DFT results

formula, space group, case, method, remark, result, experiment
AlTa(PO₄)₂(SO₄), Cc, -, r²SCAN, signs depend on the cell's orientation, ionic contribution to the clamped EO tensor element r11 -1.78 pm/V; ionic contribution to the clamped EO tensor element r33 1.03 pm/V; ionic contribution to the clamped EO tensor element r23 -1.33 pm/V; ionic contribution to the clamped EO tensor element r13 -0.52 pm/V; ionic contribution to the clamped EO tensor element r42 -0.73 pm/V; ionic contribution to the clamped EO tensor element r21 0.46 pm/V, -
HfTa₅Mo₄, P4/mmm, "(110) surface, 9.1 Å film", GGA-PBEsol, -, computed energy band gap 0.00 eV, -
Mg4Sb2O9, P-1, -, r2SCAN shifted to the HSE06 gap, -, "E_onset (direct absorption, α = 1/μm) 4.46 eV; computed excess of the optical onset over the energy gap 0.24 eV; E_onset (direct absorption, α = 10/μm) 5.80 eV; α_direct at λ = 589 nm 0.00 per μm; η_max of an ideal 0.5 μm thick solar cell (direct transitions only) 0.0 %", -
Ti5Bi4, I4/m, -, r²SCAN, -, max. atomic moment 1.13 μB; net magnetization 0.30 T; magnitude of the spin polarization at the Fermi level 6 %; min(E_non-FM) − EFM 7 meV per magnetic atom, -
GdI, R-3m, -, r2SCAN+rVV10, -, Gd-site Vzz -5.40 ×10²¹ V/m²; asymmetry parameter of the electric field gradient at Gd 0.00; magnitude of the Gd quadrupole coupling constant 166 MHz; highest ν_NQR(Gd) 82.9 MHz; I-site Vzz 6.45 ×10²¹ V/m²; asymmetry parameter of the electric field gradient at I 0.01, -
CaCo₂Si₂, I4/mmm, -, r²SCAN, -, V/N 14.8 Å³ per atom, -
UAu₂Si₂, I4/mmm, -, LDA, -, density of states N(E) averaged over approximately EF ± 0.4 eV 1.566 states/eV per atom; largest atomic spin magnetic moment 2.236 μB, "ordered moment = 0.9 μB (for U, give or take 0.1, in an up-up-down pattern of equal moments, at 2 K, by neutron diffraction and magnetisation, on a single crystal)"
TiGe2O6, P42/mnm, "temperature: 900, bands: hse06, carriers: holes, doping: 19", phonons at Γ and the response to a field (r2SCAN+U), -, ε_static as supplied to AMSET 22.8; effective polar phonon frequency in energy units 86 meV, -